Calculated properties

Q: What does PBEsol give for C15 YFe2 (Fd-3m)?
A: The spin-resolved e-ph coupling parameter λ (minority spin) is 0.32 and the electron–phonon transport coupling constant λ<sub>tr</sub> for minority-spin carriers is 0.32.

Task: estimate the PBEsol+SOC result for YPt2Sn (P63/mmc).
Answer: Eliashberg coupling constant λ 0.32, relative contribution of the three lowest phonon branches to λ 16 %, superconducting transition temperature 0.00 K, anisotropic superconducting transition temperature 0.00 K, electronic specific heat coefficient γ including electron-phonon enhancement 5.9 mJ/(K² mol of formula units) and density of states at the Fermi level for both spins 0.48 per eV per atom

Task: estimate the r2SCAN result for PtSbS (P2<sub>1</sub>3).
Answer: Eliashberg coupling constant λ 0.61, relative contribution of the three lowest phonon branches to λ 15 %, superconducting transition temperature 2.6 K, anisotropic superconducting transition temperature 3.3 K, Tc (McMillan) 3.1 K and Allen-Dynes superconducting critical temperature 3.2 K
As measured, it has a superconducting temperature of 0.15 K (from the onset of zero resistance, on a polycrystal).

Q: What does r2SCAN give for Sc<sub>3</sub>Ni<sub>6</sub>Al<sub>2</sub> (Im-3m)?
A: The Eliashberg coupling constant λ is 0.23, the relative contribution of the three lowest phonon branches to λ is 6 %, the superconducting transition temperature is 0.00 K, the anisotropic superconducting transition temperature is 0.00 K, the electronic specific heat coefficient γ including electron-phonon enhancement is 17 mJ/(K² mol of formula units) and the density of states at the Fermi level for both spins is 0.53 per eV per atom.

Q: What does r2SCAN give for Ag<sub>3</sub>O (P-31m)?
A: The Eliashberg coupling constant λ is 0.14, the relative contribution of the three lowest phonon branches to λ is 17 %, the superconducting transition temperature is 0.00 K, the anisotropic superconducting transition temperature is 0.00 K, the electronic specific heat coefficient γ including electron-phonon enhancement is 1.6 mJ/(K² mol of formula units) and the density of states at the Fermi level for both spins is 0.15 per eV per atom.

Task: estimate the r2SCAN result for epsilon-Cu<sub>3</sub>Sn (Pmmn).
Answer: Eliashberg coupling constant λ 0.28, relative contribution of the three lowest phonon branches to λ 28 %, superconducting transition temperature 0.00 K, anisotropic superconducting transition temperature 0.00 K, electronic specific heat coefficient γ including electron-phonon enhancement 3.0 mJ/(K² mol of formula units) and density of states at the Fermi level for both spins 0.25 per eV per atom
Experiment gives Cu3Sn (phase not stated) a superconducting temperature of 1.31 K.

Q: What does r2SCAN give for BaCuIn2Sn (I4mm)?
A: The Eliashberg coupling constant λ is 0.39, the relative contribution of the three lowest phonon branches to λ is 31 %, the superconducting transition temperature is 0.15 K, the anisotropic superconducting transition temperature is 0.16 K, the Tc (McMillan) is 0.18 K and the Allen-Dynes superconducting critical temperature is 0.18 K.

Task: estimate the r2SCAN result for cubic Laves phase ZrMo<sub>2</sub>.
Answer: Eliashberg coupling constant λ 0.29, relative contribution of the three lowest phonon branches to λ 24 %, superconducting transition temperature 0.00 K, anisotropic superconducting transition temperature 0.00 K, electronic specific heat coefficient γ including electron-phonon enhancement 4.6 mJ/(K² mol of formula units) and density of states at the Fermi level for both spins 0.50 per eV per atom
In experiments on it, the superconducting temperature is 0.13 K (Laves).

Q: What does r2SCAN give for Sc<sub>3</sub>SiSe<sub>2</sub> (C2/c)?
A: The Eliashberg coupling constant λ is 0.21, the relative contribution of the three lowest phonon branches to λ is 7 %, the superconducting transition temperature is 0.00 K, the anisotropic superconducting transition temperature is 0.00 K, the electronic specific heat coefficient γ including electron-phonon enhancement is 5.5 mJ/(K² mol of formula units) and the density of states at the Fermi level for both spins is 0.32 per eV per atom.

Q: What does PBEsol+SOC give for ThRh (Cmcm)?
A: The Eliashberg coupling constant λ is 0.36, the relative contribution of the three lowest phonon branches to λ is 54 %, the superconducting transition temperature is 0.00 K, the anisotropic superconducting transition temperature is 0.00 K, the electronic specific heat coefficient γ including electron-phonon enhancement is 4.0 mJ/(K² mol of formula units) and the density of states at the Fermi level for both spins is 0.62 per eV per atom.
Experimentally, it has a superconducting temperature of 0.36 K (B_f).

Q: What does PBEsol give for L10 NiPt (P4/mmm)?
A: The spin-resolved e-ph coupling parameter λ (minority spin) is 0.42 and the electron–phonon transport coupling constant λ<sub>tr</sub> for minority-spin carriers is 0.52.

Task: estimate the PBEsol result for L21 Ru<sub>2</sub>FeSi.
Answer: spin-resolved e-ph coupling parameter λ (minority spin) 0.13 and electron–phonon transport coupling constant λ<sub>tr</sub> for minority-spin carriers 0.14

Q: What does r2SCAN give for LaAuGe (P63mc)?
A: The Eliashberg coupling constant λ is 0.25, the relative contribution of the three lowest phonon branches to λ is 27 %, the superconducting transition temperature is 0.00 K, the anisotropic superconducting transition temperature is 0.00 K, the electronic specific heat coefficient γ including electron-phonon enhancement is 1.8 mJ/(K² mol of formula units) and the density of states at the Fermi level for both spins is 0.20 per eV per atom.

Q: What does r2SCAN give for DyNiGe (Pnma)?
A: The Eliashberg coupling constant λ is 0.47, the relative contribution of the three lowest phonon branches to λ is 16 %, the critical temperature for superconductivity with the 4f electrons treated as nonmagnetic is 0.70 K, the anisotropic superconducting T<sub>c</sub> neglecting 4f magnetic moments is 0.76 K, the T<sub>c</sub> (McMillan, no 4f moments) is 0.78 K and the Allen-Dynes superconducting critical temperature in the absence of 4f moments is 0.80 K.

Task: estimate the r2SCAN result for scandium rhodium zinc boride (Sc2Rh5ZnB2) (P4/mbm).
Answer: Eliashberg coupling constant λ 0.33, relative contribution of the three lowest phonon branches to λ 14 %, superconducting transition temperature 0.00 K, anisotropic superconducting transition temperature 0.00 K, electronic specific heat coefficient γ including electron-phonon enhancement 13 mJ/(K² mol of formula units) and density of states at the Fermi level for both spins 0.43 per eV per atom

Task: estimate the r2SCAN result for Ti<sub>3</sub>N (P6<sub>3</sub>22).
Answer: Eliashberg coupling constant λ 0.24, relative contribution of the three lowest phonon branches to λ 37 %, superconducting transition temperature 0.00 K, anisotropic superconducting transition temperature 0.00 K, electronic specific heat coefficient γ including electron-phonon enhancement 3.7 mJ/(K² mol of formula units) and density of states at the Fermi level for both spins 0.32 per eV per atom

Task: estimate the r2SCAN result for Li15Pd4 (I-43d).
Answer: Eliashberg coupling constant λ 0.28, relative contribution of the three lowest phonon branches to λ 10 %, superconducting transition temperature 0.00 K, anisotropic superconducting transition temperature 0.00 K, electronic specific heat coefficient γ including electron-phonon enhancement 17 mJ/(K² mol of formula units) and density of states at the Fermi level for both spins 0.30 per eV per atom

Q: What does r2SCAN give for HfTaN (P4/nmm)?
A: The Eliashberg coupling constant λ is 0.67, the relative contribution of the three lowest phonon branches to λ is 36 %, the superconducting transition temperature is 4.4 K, the anisotropic superconducting transition temperature is 5.9 K, the Tc (McMillan) is 5.1 K and the Allen-Dynes superconducting critical temperature is 5.2 K.

Task: estimate the r2SCAN result for Mg4In2N (I41/amd).
Answer: Eliashberg coupling constant λ 0.16, relative contribution of the three lowest phonon branches to λ 11 %, superconducting transition temperature 0.00 K, anisotropic superconducting transition temperature 0.00 K, electronic specific heat coefficient γ including electron-phonon enhancement 2.6 mJ/(K² mol of formula units) and density of states at the Fermi level for both spins 0.14 per eV per atom

Task: estimate the r2SCAN result for Nb<sub>2</sub>CTeS (P3m1).
Answer: Eliashberg coupling constant λ 0.47, relative contribution of the three lowest phonon branches to λ 23 %, superconducting transition temperature 1.2 K, anisotropic superconducting transition temperature 1.3 K, Tc (McMillan) 1.3 K and Allen-Dynes superconducting critical temperature 1.3 K

Q: What does r2SCAN give for Mg<sub>2</sub>Ga (P-62c)?
A: The Eliashberg coupling constant λ is 0.46, the relative contribution of the three lowest phonon branches to λ is 29 %, the superconducting transition temperature is 0.49 K, the anisotropic superconducting transition temperature is 0.68 K, the Tc (McMillan) is 0.63 K and the Allen-Dynes superconducting critical temperature is 0.64 K.

Q: What does r2SCAN give for CaLaAgSi<sub>3</sub> (Fmmm)?
A: The Eliashberg coupling constant λ is 0.51, the relative contribution of the three lowest phonon branches to λ is 8 %, the superconducting transition temperature is 1.5 K, the anisotropic superconducting transition temperature is 1.7 K, the Tc (McMillan) is 1.6 K and the Allen-Dynes superconducting critical temperature is 1.7 K.

Task: estimate the r2SCAN result for Pt<sub>5</sub>PbSi (P4/mmm).
Answer: Eliashberg coupling constant λ 0.17, relative contribution of the three lowest phonon branches to λ 29 %, superconducting transition temperature 0.00 K, anisotropic superconducting transition temperature 0.00 K, electronic specific heat coefficient γ including electron-phonon enhancement 3.1 mJ/(K² mol of formula units) and density of states at the Fermi level for both spins 0.16 per eV per atom

Task: estimate the r2SCAN result for YAl2Ge2 (P-3m1).
Answer: Eliashberg coupling constant λ 0.32, relative contribution of the three lowest phonon branches to λ 39 %, superconducting transition temperature 0.00 K, anisotropic superconducting transition temperature 0.00 K, electronic specific heat coefficient γ including electron-phonon enhancement 4.5 mJ/(K² mol of formula units) and density of states at the Fermi level for both spins 0.29 per eV per atom